Calculated properties

wurtzite BeO (space group P63mc), -0.5% biaxial strain in the (0001) plane by GGA-PBEsol => unit-cell parameter a 2.681 Å, unit cell dimension c 4.384 Å, calculated density 3.043 g/cm3, mean distance to the closest neighbouring atom 1.639 Å, distance from oxygen to the closest atom in its first coordination shell 1.639 Å, longest O bond length in the first coordination shell 1.653 Å; vs lab value: unstrained BeO (P63mc): density 2.9 g/cm³ (ceramic, 99.5% BeO); unstrained BeO (hexagonal, P63mc): a = 2.7, c = 4.39 Å
NiAl2 (space group P-3m1), Sn substituting for Al, 1 in 18 by GGA-PBEsol => unit-cell parameter a 2.813 Å, unit cell dimension c 6.063 Å, mean dopant-site bond length (CN = 3) 2.571 Å, volume change per atom 2.438 %
BeZnSe2 (space group R3m), +1% biaxial strain in the (0001) plane by GGA-PBEsol => unit-cell parameter a 3.844 Å, unit cell dimension c 18.63 Å, calculated density 4.855 g/cm3, mean distance to the closest neighbouring atom 2.284 Å, distance from beryllium to the closest atom in its first coordination shell 2.209 Å, longest Be bond length in the first coordination shell 2.315 Å
In2SeS (space group R3m) by PBE+D3(BJ) => unit-cell parameter a 3.949 Å, unit cell dimension c 24.43 Å, calculated density 5.143 g/cm3, mean distance to the closest neighbouring atom 2.592 Å, mean spacing of neighbouring layers 8.144 Å
1T-MnLi₂O₂ by GGA-PBEsol => unit-cell parameter a 3.169 Å, unit cell dimension c 5.234 Å, calculated density 3.678 g/cm3, mean distance to the closest neighbouring atom 1.997 Å, distance from lithium to the closest atom in its first coordination shell 1.937 Å, longest Li bond length in the first coordination shell 2.032 Å; vs lab value: a = 3.195, c = 5.303 Å (diffraction)
Cu₂MnGaSe₄ (copper manganese gallium selenide) (space group I4̄), (001) biaxial strain, ε = +1.6% by GGA-PBE => unit-cell parameter a 5.722 Å, unit cell dimension c 11.13 Å, calculated density 5.174 g/cm3, mean distance to the closest neighbouring atom 2.442 Å, distance from copper to the closest atom in its first coordination shell 2.428 Å, longest Cu bond length in the first coordination shell 2.440 Å
half-Heusler TiPtGe (space group F-43m), at 12 GPa by GGA-PBEsol => unit-cell parameter a 5.798 Å, calculated density 10.76 g/cm3, mean distance to the closest neighbouring atom 2.510 Å, distance from germanium to the closest atom in its first coordination shell 2.510 Å, longest Ge bond length in the first coordination shell 2.510 Å, ΔV/V_0 -5.999 %; vs lab value: TiPtGe (F-43m) at ambient pressure: a = 5.935 Å (powder, diffraction)
calcite-type ScBO₃ by GGA-PBEsol => unit-cell parameter a 4.765 Å, unit cell dimension c 15.22 Å, calculated density 3.455 g/cm3, mean distance to the closest neighbouring atom 1.531 Å, distance from boron to the closest atom in its first coordination shell 1.384 Å, longest B bond length in the first coordination shell 1.384 Å; vs lab value: a = 4.759, c = 15.321 Å, density 3.45 g/cm³ (calcite type)
CuAu-I Ga₀.₅Al₀.₅As, -3.6% axial strain in the [001] direction by GGA-PBEsol => unit-cell parameter a 4.059 Å, unit cell dimension c 5.459 Å, calculated density 4.551 g/cm3, mean distance to the closest neighbouring atom 2.444 Å, distance from arsenic to the closest atom in its first coordination shell 2.443 Å, longest As bond length in the first coordination shell 2.449 Å
SnZnO₂ (tin zinc oxide) (space group P4mm), under 6 GPa by rev-vdW-DF2 => unit-cell parameter a 3.836 Å, unit cell dimension c 3.932 Å, calculated density 6.203 g/cm3, mean distance to the closest neighbouring atom 2.058 Å
O3-NaScO2 (space group R-3m) by GGA-PBEsol => unit-cell parameter a 3.142 Å, unit cell dimension c 16.19 Å, calculated density 3.597 g/cm3, mean distance to the closest neighbouring atom 2.195 Å, distance from sodium to the closest atom in its first coordination shell 2.419 Å, longest Na bond length in the first coordination shell 2.419 Å; vs lab value: a = 3.166, c = 16.27 Å (diffraction)
cubic ReO₃ (space group Pm3̄m), (111) biaxial strain, ε = -2% by GGA-PBEsol => unit-cell parameter a 3.728 Å, calculated density 7.516 g/cm3, mean distance to the closest neighbouring atom 1.864 Å, distance from rhenium to the closest atom in its first coordination shell 1.864 Å, longest Re bond length in the first coordination shell 1.864 Å, ε_⊥ (normal to the (111) plane) 2.425 %; vs lab value: unstrained ReO3 (D0_9, Pm-3m): density 7.38 g/cm³; unstrained ReO3 (ReO3 type, Pm-3m): a = 3.73 Å
AlBN2 (space group P-4m2), +2% biaxial strain in the (110) plane by GGA-PBEsol => unit-cell parameter a 2.797 Å, unit cell dimension c 4.211 Å, calculated density 3.319 g/cm3, mean distance to the closest neighbouring atom 1.704 Å, distance from aluminum to the closest atom in its first coordination shell 1.859 Å, longest Al bond length in the first coordination shell 1.859 Å
NbMoGe4 (space group P4/mmm) by GGA-PBEsol => unit-cell parameter a 3.327 Å, unit cell dimension c 8.335 Å, calculated density 8.629 g/cm3, mean distance to the closest neighbouring atom 2.705 Å
hexagonal MoP, -1.5% axial strain in the [112̄0] direction by GGA-PBEsol => unit-cell parameter a 3.206 Å, unit cell dimension c 3.182 Å, calculated density 7.515 g/cm3, mean distance to the closest neighbouring atom 2.431 Å, distance from molybdenum to the closest atom in its first coordination shell 2.431 Å, longest Mo bond length in the first coordination shell 2.439 Å; vs lab value: unstrained MoP (WC-type hexagonal, P-6m2): a = 3.226 Å (single crystal, 300 K, single-crystal X-ray diffraction); unstrained MoP (hexagonal, P-6m2): density 7.34 g/cm³ (298 K)
Li2Sr2CTe (space group Pmn21), +0.8% uniaxial strain along [100] by GGA-PBEsol => unit-cell parameter a 4.143 Å, b lattice parameter 7.507 Å, unit cell dimension c 8.412 Å, calculated density 4.173 g/cm3, mean distance to the closest neighbouring atom 2.528 Å, distance from tellurium to the closest atom in its first coordination shell 2.780 Å
Heusler GaCu₂Sc by GGA-PBEsol => unit-cell parameter a 6.101 Å, calculated density 7.070 g/cm3, mean distance to the closest neighbouring atom 2.642 Å; vs lab value: a = 6.158 Å (diffraction)
NbTiCN (space group P4/mmm) by GGA-PBEsol => unit-cell parameter a 3.082 Å, unit cell dimension c 4.308 Å, calculated density 6.767 g/cm3, mean distance to the closest neighbouring atom 2.154 Å
pyrite FeS₂ (space group Pa3̄), under 5 GPa by GGA-PBEsol => unit-cell parameter a 5.283 Å, calculated density 5.405 g/cm3, mean distance to the closest neighbouring atom 2.174 Å, distance from iron to the closest atom in its first coordination shell 2.202 Å, longest Fe bond length in the first coordination shell 2.202 Å, ΔV/V_0 -2.548 %; vs lab value: FeS2 (pyrite, Pa-3) at ambient pressure: a = 5.405 Å, density 5 g/cm³ (specific gravity)
Ga₂S₂Te (space group I4₁md), lead-for-gallium substitution (PbGa), sublattice concentration 1/12 by r²SCAN => unit-cell parameter a 7.206 Å, unit cell dimension c 10.38 Å, mean dopant-site bond length (CN = 4) 2.799 Å, volume change per atom 3.340 %
cubic CdF₂ by GGA-PBEsol => unit-cell parameter a 5.377 Å, calculated density 6.428 g/cm3, mean distance to the closest neighbouring atom 2.328 Å, distance from fluorine to the closest atom in its first coordination shell 2.328 Å, longest F bond length in the first coordination shell 2.328 Å; vs lab value: a = 5.39 Å (cF12), density 6.33 g/cm³ (298 K)
ordered In₀.₅Al₀.₅N (space group R3m), (0001) biaxial strain, ε = -3% by GGA-PBEsol => unit-cell parameter a 3.202 Å, unit cell dimension c 16.66 Å, calculated density 5.718 g/cm3, mean distance to the closest neighbouring atom 1.932 Å, distance from nitrogen to the closest atom in its first coordination shell 1.854 Å, longest N bond length in the first coordination shell 2.162 Å
ordered Mg₀.₅Zn₀.₅O (space group P4̄m2) by GGA-PBEsol => unit-cell parameter a 3.248 Å, unit cell dimension c 4.481 Å, calculated density 4.274 g/cm3, mean distance to the closest neighbouring atom 1.970 Å, distance from zinc to the closest atom in its first coordination shell 1.979 Å, longest Zn bond length in the first coordination shell 1.979 Å
RuCoSi₂ (ruthenium cobalt silicide) (space group P4/mmm) by GGA-PBEsol => unit-cell parameter a 2.875 Å, unit cell dimension c 5.525 Å, calculated density 7.860 g/cm3, mean distance to the closest neighbouring atom 2.434 Å